Simulation summary

[PBEsol, harmonic] ThS (space group Fm-3m): ω_upper/ω_lower for the first phonon band gap (PBEsol, 1 if none) = 2.58, phonon zero-point energy (ZPE) with the PBEsol functional = 36.0 meV/atom, S_vib (298 K, PBEsol) = 65.8 J/(mol K), PBEsol harmonic phonon heat capacity C_V at 298 K = 45.6 J/(mol K); vs experiment: standard entropy 16.68 cal/(mol K) (single crystal, 298 K), heat capacity 47.72 J/(mol K) (298.15 K, adiabatic calorimetry)
[PBEsol, harmonic] Li2CuBSb2 (space group P-4m2, #115), element: Sb: ω_upper/ω_lower for the first phonon band gap (PBEsol, 1 if none) = 1.09, phonon zero-point energy (ZPE) with the PBEsol functional = 44.7 meV/atom, S_vib (298 K, PBEsol) = 159.0 J/(mol K), PBEsol antimony phonon band center = 129 cm⁻¹, Sb-sublattice mean force constant with the PBEsol functional = 145 N/m, one-dimensional root mean square displacement of antimony atoms at 0 K (PBEsol) = 0.0358 Å
[PBEsol, harmonic] NaDyPb2 (space group P4/mmm, #123): ω_upper/ω_lower for the first phonon band gap (PBEsol, 1 if none) = 1, phonon zero-point energy (ZPE) with the PBEsol functional = 15.1 meV/atom, S_vib (298 K, PBEsol) = 206.8 J/(mol K)
[PBEsol, harmonic] LaAu2Al2 (space group I4/mmm, #139), element: Au: ω_upper/ω_lower for the first phonon band gap (PBEsol, 1 if none) = 1.66, phonon zero-point energy (ZPE) with the PBEsol functional = 28.8 meV/atom, S_vib (298 K, PBEsol) = 190.0 J/(mol K), PBEsol gold phonon band center = 89 cm⁻¹, Au-sublattice mean force constant with the PBEsol functional = 120 N/m, one-dimensional root mean square displacement of gold atoms at 0 K (PBEsol) = 0.0345 Å
[PBEsol, harmonic] CaPtN (space group P4_2/mmc, #131): ω_upper/ω_lower for the first phonon band gap (PBEsol, 1 if none) = 1.16, phonon zero-point energy (ZPE) with the PBEsol functional = 51.6 meV/atom, S_vib (298 K, PBEsol) = 86.1 J/(mol K)
[PBEsol, harmonic] Li7P5 (space group I-42m, #121): ω_upper/ω_lower for the first phonon band gap (PBEsol, 1 if none) = 1, phonon zero-point energy (ZPE) with the PBEsol functional = 56.0 meV/atom, S_vib (298 K, PBEsol) = 242 J/(mol K)
[PBEsol, harmonic] KAgSe (space group P-6m2), element: K: ω_upper/ω_lower for the first phonon band gap (PBEsol, 1 if none) = 1.13, phonon zero-point energy (ZPE) with the PBEsol functional = 19.2 meV/atom, S_vib (298 K, PBEsol) = 136.2 J/(mol K), PBEsol potassium phonon band center = 102 cm⁻¹, K-sublattice mean force constant with the PBEsol functional = 25 N/m, one-dimensional root mean square displacement of potassium atoms at 0 K (PBEsol) = 0.067 Å
[PBEsol, harmonic] NaCl-type SnAs: ω_upper/ω_lower for the first phonon band gap (PBEsol, 1 if none) = 1, phonon zero-point energy (ZPE) with the PBEsol functional = 20.6 meV/atom, S_vib (298 K, PBEsol) = 84.6 J/(mol K), PBEsol harmonic phonon heat capacity C_V at 298 K = 48.6 J/(mol K)
[PBEsol, harmonic] Th2IrI2 (space group R-3m, #166): ω_upper/ω_lower for the first phonon band gap (PBEsol, 1 if none) = 1, phonon zero-point energy (ZPE) with the PBEsol functional = 16.7 meV/atom, S_vib (298 K, PBEsol) = 240.0 J/(mol K), PBEsol harmonic phonon heat capacity C_V at 298 K = 122.5 J/(mol K)
[PBEsol, harmonic] cubic perovskite BaNbO3 (space group Pm-3m), element: O: ω_upper/ω_lower for the first phonon band gap (PBEsol, 1 if none) = 1.11, phonon zero-point energy (ZPE) with the PBEsol functional = 57.6 meV/atom, S_vib (298 K, PBEsol) = 110.5 J/(mol K), PBEsol harmonic phonon heat capacity C_V at 298 K = 101.0 J/(mol K), PBEsol oxygen phonon band center = 400 cm⁻¹, one-dimensional root mean square displacement of oxygen atoms at 298 K (PBEsol) = 0.075 Å
[PBEsol, harmonic] Zr3C2 (space group Fddd, #70): ω_upper/ω_lower for the first phonon band gap (PBEsol, 1 if none) = 1.71, phonon zero-point energy (ZPE) with the PBEsol functional = 62.3 meV/atom, S_vib (298 K, PBEsol) = 98.5 J/(mol K)
[PBEsol, harmonic] Li2NiCoO4 (space group P2/m, #10): ω_upper/ω_lower for the first phonon band gap (PBEsol, 1 if none) = 1, phonon zero-point energy (ZPE) with the PBEsol functional = 70.3 meV/atom, S_vib (298 K, PBEsol) = 122.4 J/(mol K), PBEsol harmonic phonon heat capacity C_V at 298 K = 150.4 J/(mol K)
[PBEsol, harmonic] CaIrSi3 (space group I4mm, #107), element: Ir: ω_upper/ω_lower for the first phonon band gap (PBEsol, 1 if none) = 1.14, phonon zero-point energy (ZPE) with the PBEsol functional = 41.9 meV/atom, S_vib (298 K, PBEsol) = 137.0 J/(mol K), PBEsol iridium phonon band center = 134 cm⁻¹, Ir-sublattice mean force constant with the PBEsol functional = 283 N/m, one-dimensional root mean square displacement of iridium atoms at 0 K (PBEsol) = 0.0292 Å
[PBEsol, harmonic] Mg16ZrAl12 (space group I-43m, #217): ω_upper/ω_lower for the first phonon band gap (PBEsol, 1 if none) = 1.05, phonon zero-point energy (ZPE) with the PBEsol functional = 36.6 meV/atom, S_vib (298 K, PBEsol) = 844 J/(mol K)
[PBEsol, harmonic] KBaAlF6 (space group P3m1, #156): ω_upper/ω_lower for the first phonon band gap (PBEsol, 1 if none) = 1.06, phonon zero-point energy (ZPE) with the PBEsol functional = 49.5 meV/atom, S_vib (298 K, PBEsol) = 234.0 J/(mol K)
[PBEsol, harmonic] LaB6 (space group Pm-3m, #221), element: La: ω_upper/ω_lower for the first phonon band gap (PBEsol, 1 if none) = 1.66, phonon zero-point energy (ZPE) with the PBEsol functional = 111.9 meV/atom, S_vib (298 K, PBEsol) = 81.9 J/(mol K), PBEsol harmonic phonon heat capacity C_V at 298 K = 95.2 J/(mol K), PBEsol lanthanum phonon band center = 103 cm⁻¹, one-dimensional root mean square displacement of lanthanum atoms at 298 K (PBEsol) = 0.072 Å; vs experiment: standard entropy 83.16 J/(mol K) (298 K), heat capacity 96.9 J/(mol K) (298.15 K)
[PBEsol, harmonic] LuO(OH) (space group Pca21): ω_upper/ω_lower for the first phonon band gap (PBEsol, 1 if none) = 1.23, phonon zero-point energy (ZPE) with the PBEsol functional = 117.5 meV/atom, S_vib (298 K, PBEsol) = 72.8 J/(mol K)
[PBEsol, harmonic] K2NaSb (space group F-43m, #216), element: Na: ω_upper/ω_lower for the first phonon band gap (PBEsol, 1 if none) = 1, phonon zero-point energy (ZPE) with the PBEsol functional = 17.9 meV/atom, S_vib (298 K, PBEsol) = 188.8 J/(mol K), PBEsol sodium phonon band center = 118 cm⁻¹, Na-sublattice mean force constant with the PBEsol functional = 20 N/m, one-dimensional root mean square displacement of sodium atoms at 0 K (PBEsol) = 0.0853 Å
[PBEsol, harmonic] ReRuOs2 (space group Pmm2, #25), element: Ru: ω_upper/ω_lower for the first phonon band gap (PBEsol, 1 if none) = 1, phonon zero-point energy (ZPE) with the PBEsol functional = 32.5 meV/atom, S_vib (298 K, PBEsol) = 123.2 J/(mol K), PBEsol ruthenium phonon band center = 214 cm⁻¹, Ru-sublattice mean force constant with the PBEsol functional = 281 N/m, one-dimensional root mean square displacement of ruthenium atoms at 0 K (PBEsol) = 0.0286 Å
[PBEsol, harmonic] HfVH3 (space group P4/nmm), element: H: ω_upper/ω_lower for the first phonon band gap (PBEsol, 1 if none) = 3.62, phonon zero-point energy (ZPE) with the PBEsol functional = 152.7 meV/atom, S_vib (298 K, PBEsol) = 67.5 J/(mol K), PBEsol hydrogen phonon band center = 1249 cm⁻¹, H-sublattice mean force constant with the PBEsol functional = 93 N/m, one-dimensional root mean square displacement of hydrogen atoms at 0 K (PBEsol) = 0.1183 Å
[PBEsol, harmonic] ThTe (space group Pm-3m, #221): ω_upper/ω_lower for the first phonon band gap (PBEsol, 1 if none) = 1, phonon zero-point energy (ZPE) with the PBEsol functional = 19.4 meV/atom, S_vib (298 K, PBEsol) = 86.2 J/(mol K), PBEsol harmonic phonon heat capacity C_V at 298 K = 48.8 J/(mol K)
[PBEsol, harmonic] AgHg2AuO4 (space group P-1, #2): ω_upper/ω_lower for the first phonon band gap (PBEsol, 1 if none) = 1.01, phonon zero-point energy (ZPE) with the PBEsol functional = 47.4 meV/atom, S_vib (298 K, PBEsol) = 260.0 J/(mol K)
[PBEsol, harmonic] La3B2N3 (space group P2/m, #10): ω_upper/ω_lower for the first phonon band gap (PBEsol, 1 if none) = 1.24, phonon zero-point energy (ZPE) with the PBEsol functional = 73.8 meV/atom, S_vib (298 K, PBEsol) = 180.8 J/(mol K)
[PBEsol, harmonic] Ac4Rh3P (space group Pm-3m, #221): ω_upper/ω_lower for the first phonon band gap (PBEsol, 1 if none) = 1.72, phonon zero-point energy (ZPE) with the PBEsol functional = 17.6 meV/atom, S_vib (298 K, PBEsol) = 388.8 J/(mol K)
[PBEsol, harmonic] NaLuO2 (space group I4_1/amd, #141): ω_upper/ω_lower for the first phonon band gap (PBEsol, 1 if none) = 1.03, phonon zero-point energy (ZPE) with the PBEsol functional = 53.1 meV/atom, S_vib (298 K, PBEsol) = 92.8 J/(mol K), PBEsol harmonic phonon heat capacity C_V at 298 K = 83.6 J/(mol K)
[PBEsol, harmonic] cassiterite (SnO2): ω_upper/ω_lower for the first phonon band gap (PBEsol, 1 if none) = 1.28, phonon zero-point energy (ZPE) with the PBEsol functional = 68.5 meV/atom, S_vib (298 K, PBEsol) = 55.8 J/(mol K); vs experiment: standard entropy 49.04 J/(mol K) (298.15 K)
[PBEsol, harmonic] Li2CdF4 (space group C2/m, #12): ω_upper/ω_lower for the first phonon band gap (PBEsol, 1 if none) = 1, phonon zero-point energy (ZPE) with the PBEsol functional = 50.3 meV/atom, S_vib (298 K, PBEsol) = 175.0 J/(mol K)
[PBEsol, harmonic] Ra2AcSbO6 (space group R-3): ω_upper/ω_lower for the first phonon band gap (PBEsol, 1 if none) = 1.19, phonon zero-point energy (ZPE) with the PBEsol functional = 47.7 meV/atom, S_vib (298 K, PBEsol) = 298 J/(mol K)
[PBEsol, harmonic] Li3IrAl2 (space group P-3m1, #164): ω_upper/ω_lower for the first phonon band gap (PBEsol, 1 if none) = 1.05, phonon zero-point energy (ZPE) with the PBEsol functional = 51.0 meV/atom, S_vib (298 K, PBEsol) = 139.8 J/(mol K)
[PBEsol, harmonic] LaRhGe (space group I41md): ω_upper/ω_lower for the first phonon band gap (PBEsol, 1 if none) = 1.28, phonon zero-point energy (ZPE) with the PBEsol functional = 22.9 meV/atom, S_vib (298 K, PBEsol) = 127.5 J/(mol K)
[PBEsol, harmonic] CsK2Cd3P3 (space group P-62m, #189), element: K: ω_upper/ω_lower for the first phonon band gap (PBEsol, 1 if none) = 1.86, phonon zero-point energy (ZPE) with the PBEsol functional = 24.5 meV/atom, S_vib (298 K, PBEsol) = 381.6 J/(mol K), PBEsol harmonic phonon heat capacity C_V at 298 K = 214.2 J/(mol K), PBEsol potassium phonon band center = 89 cm⁻¹, one-dimensional root mean square displacement of potassium atoms at 298 K (PBEsol) = 0.171 Å
[PBEsol, harmonic] ScAu4 (space group I4/m), element: Au: ω_upper/ω_lower for the first phonon band gap (PBEsol, 1 if none) = 1.5, phonon zero-point energy (ZPE) with the PBEsol functional = 21.8 meV/atom, S_vib (298 K, PBEsol) = 212.5 J/(mol K), PBEsol gold phonon band center = 93 cm⁻¹, Au-sublattice mean force constant with the PBEsol functional = 111 N/m, one-dimensional root mean square displacement of gold atoms at 0 K (PBEsol) = 0.0324 Å